Calculated properties

Calculations on NiRhIr2 (I-4m2, No. 119) with r2SCAN yield an interband ε2 (3 eV) of 17 and an interband ε2 (5 eV) of 5.4.
Calculations on O vacancy in RbLiMoO4 (Cc) (site 4a at 0.12 0.06 0.78) with r2SCAN with HSE06 band edges yield a unpaired electrons (charge +2) of 0.00, a unpaired electrons (charge 0) of 0.00 and a unpaired electrons (charge -1) of 1.
With r2SCAN, we obtain for gold (Fm-3m, No. 225) (+1.5% (111) biaxial strain) (remark: doubtful: the k-mesh, or the interpolation on it, may be too coarse) a volume of 17.7 Å³/atom. As measured, unstrained Au (Fm-3m) has a volume of 16.88 Å³/atom (293 K, diffraction).
With r2SCAN+U, we obtain for MgV2O4(110) (I41/a, No. 88) (outermost layer half a layer of Mg, subsurface V2O4, pattern: 1 of 2 that end so) an outer atoms move out from slab middle (Mg) of -0.88 Å.
With r2SCAN+rVV10, we obtain for amorphous Sn52Zn35W13 oxide (remark: a learned potential made the glass) a density of 6.56 g/cm³.
With r2SCAN+rVV10, we obtain for CaIn2P2(10-10) covered by Ag(110) (remark: this method failed a lab check: work of separation) a work of separation of 0.936 J/m².
With r2SCAN+rVV10, we obtain for Ti3MoCo2(101) (P4/mmm, No. 123) (8.6 Å slab) a work function of 4.24 eV.
Calculations on Ba3Pt3In (C2/m, No. 12) with r2SCAN yield a mean Bader basin volume (Ba) of 27.9 Å³, a mean Bader basin volume (Pt) of 32.3 Å³ and a mean Bader basin volume (In) of 22.1 Å³.
With r2SCAN, we obtain for Ta2Ga (I4/mcm, No. 140) a formation energy of -0.30 eV/atom.
Calculations on VRh2Pt3 (Fddd) with r2SCAN + spin-orbit coupling yield an orbital moments (spins along a, V) of 0.008 μB.
Calculations on LaSc5Sb6 (C2/m) with r2SCAN+rVV10 yield an elastic constant (C46) of 19.8 GPa.
Calculations on CuAuS (Cmcm, No. 63) with r2SCAN yield a formation energy of -0.14 eV/atom.
With HSE06, we obtain for LiSr2NTe (P4/mmm) a computed band gap of 0.98 eV.
Calculations on BeMn3Te4 (P-4m2, No. 115) with SevenNet-0 (machine-learned potential) (remark: not the ground state; without LO-TO splitting) yield a highest zone-center phonon frequency of 415 cm-1.
Calculations on Cu2HfTe3 (C2/m, No. 12) with r2SCAN (remark: without LO-TO splitting) yield a highest zone-center phonon frequency of 207 cm-1.
With r2SCAN, we obtain for LaSc3S6 (P21/m) an electrons per atom (filled shells, La 5d) of 1.8, an electrons per atom (filled shells, La 4f) of 0.2, a band centre from the valence band top (filled shells, La 4f) of -1.91 eV, an electrons per atom (filled shells, Sc 3d) of 1.6, an electrons per atom (filled shells, S 3p) of 4.8 and a band centre from the valence band top (filled shells, S 3p) of -2.52 eV.